crystal & symmetry & system & experimental value & theory & remark & result \\
\hline
chalcopyrite ZnGeAs2 & I-42d & temperature: 300 & thermal conductivity 11 W/(m K) (300 K) & DFT (r2SCAN) & - & largest principal value of the r2SCAN BTE lattice thermal conductivity tensor at room temperature 20.21 W m⁻¹ K⁻¹; direction-averaged phonon thermal conductivity of the isotopically pure crystal at room temperature from the Boltzmann transport equation with r2SCAN 20.26 W m⁻¹ K⁻¹; r2SCAN BTE 4ph share of heat-carrying phonon scattering at room temperature 8.2 %; Λ$_{50}$ at room temperature (phonon BTE, r2SCAN) 212.9 nm; lattice thermal conductivity along the a axis at room temperature from the Boltzmann transport equation with r2SCAN 19.35 W m⁻¹ K⁻¹; lattice contribution to the thermal conductivity along b at room temperature (Boltzmann transport, r2SCAN meta-GGA) 19.35 W m⁻¹ K⁻¹ \\
tetragonal Ga$_2$IrRhSr & I$\bar{4}$m2 & - & - & DFT (r2SCAN) & - & bulk modulus B 90 GPa \\
tetragonal Co$_3$Ti$_2$Sc & P4/mmm & - & - & r2SCAN+rVV10 & - & maximum local magnetic moment 1.34 μ_B; saturation magnetization 0.29 T; magnitude of the spin polarization at the Fermi level 71 %; E(lowest non-FM order) − E(FM) 43 meV per magnetic atom \\
orthorhombic Al$_4$FeSc & Pmma & - & - & DFT (r2SCAN) & - & mean Bader atomic volume of scandium 12.4 Å^3; mean Bader atomic volume of iron 31.5 Å^3; mean Bader atomic volume of aluminum 13.2 Å^3 \\
monoclinic Ir$_4$Ni$_3$W$_2$ & C2/m & - & - & DFT (r2SCAN) & - & Ir–Ir nearest-neighbor distance 2.57 Å; W–Ni nearest-neighbor distance 2.58 Å; Ni–Ir nearest-neighbor distance 2.62 Å \\
LiNbO3-type TiNiO$_3$ & - & - & - & r2SCAN+U & - & mean phonon frequency ⟨ω⟩ for Ni atoms 221 cm⁻¹; mean phonon frequency ⟨ω⟩ for Ti atoms 317 cm⁻¹; mean phonon frequency ⟨ω⟩ for O atoms 447 cm⁻¹ \\
monoclinic AgWP$_2$O$_8$ & C2/m & - & - & r2SCAN+U & - & O 2p electron count per atom (filled states) 5.0; barycentre of the filled part of the O 2p band referenced to the valence band edge E$_v$ -4.61 eV \\
Y2Pt3Si & R-3m & - & - & DFT (r2SCAN) & - & elastic constant C$_{11}$ 300 GPa; elastic constant C$_{12}$ 95.3 GPa; elastic constant C$_{13}$ 101 GPa; elastic constant C$_{33}$ 295 GPa; elastic constant C$_{44}$ 54.0 GPa; elastic constant C$_{14}$ -5.7 GPa \\
R-3m Ba3V2O8(01-12) on P-3m1 SrMg2As2(0001), fit 2 & - & - & - & r2SCAN+rVV10 with HSE06 band edges & - & band offset VBM(Ba$_3$V$_2$O$_8$) − VBM(SrMg$_2$As$_2$) -4.12 eV; band offset CBM(Ba$_3$V$_2$O$_8$) − CBM(SrMg$_2$As$_2$) -0.636 eV \\
monolayer InSe on Mo(100) & - & - & - & r2SCAN+rVV10 & the sheet didn't stay whole & unrelaxed work of adhesion 4.779 J/m²; vertical distance between the monolayer and the surface 1.762 Å; work function Φ of the contact 3.924 eV; vacuum level change (sheet-covered minus bare surface) 1.291 eV \\
trigonal InSrP & P3m1 & - & - & DFT (r2SCAN) & - & atomic volume 28.6 Å³ per atom \\
Ba2CoSi2O7 & C2/c & (010) surface, ending in 2 Ba over 2 O & - & r2SCAN+U & - & magnetic moment within the atomic spheres of the uppermost Co atoms 2.52 μ_B \\
monoclinic Au$_{11}$BaSi & C2/m & - & - & DFT (r2SCAN) & - & partial DOS of Ba 5d states at E$_F$ per eV and Ba atom 0.34; partial DOS of Au 5d states at E$_F$ per eV and Au atom 0.071; partial DOS of Si 3p states at E$_F$ per eV and Si atom 0.38 \\
Mg3Rh2Ag3 & P-62m & - & - & DFT (r2SCAN) & - & partial DOS of Rh 4d states at E$_F$ per eV and Rh atom 0.42; partial DOS of Ag 4d states at E$_F$ per eV and Ag atom 0.045 \\
CsScS2 & P63/mmc & -4.5% uniaxial strain along [1-100] & - & hybrid DFT (HSE06) & - & unit-cell parameter a 3.764 Å; cell parameter along the c axis 15.95 Å; density 3.991 g/cm3; average nearest-neighbour interatomic distance 2.778 Å; shortest S nearest-neighbour distance 2.570 Å; maximum distance from S to its first-shell neighbors 2.632 Å \\
tetragonal Co$_5$Zr$_4$Hf & P4/mmm & - & - & DFT (r2SCAN) & - & ε$_2$ at 0.5 eV excluding the intraband (Drude) term 19; ε$_2$ at 0.75 eV excluding the intraband (Drude) term 20; ε$_2$ at 1 eV excluding the intraband (Drude) term 17; ε$_2$ at 1.25 eV excluding the intraband (Drude) term 14; ε$_2$ at 1.5 eV excluding the intraband (Drude) term 13; ε$_2$ at 2 eV excluding the intraband (Drude) term 15 \\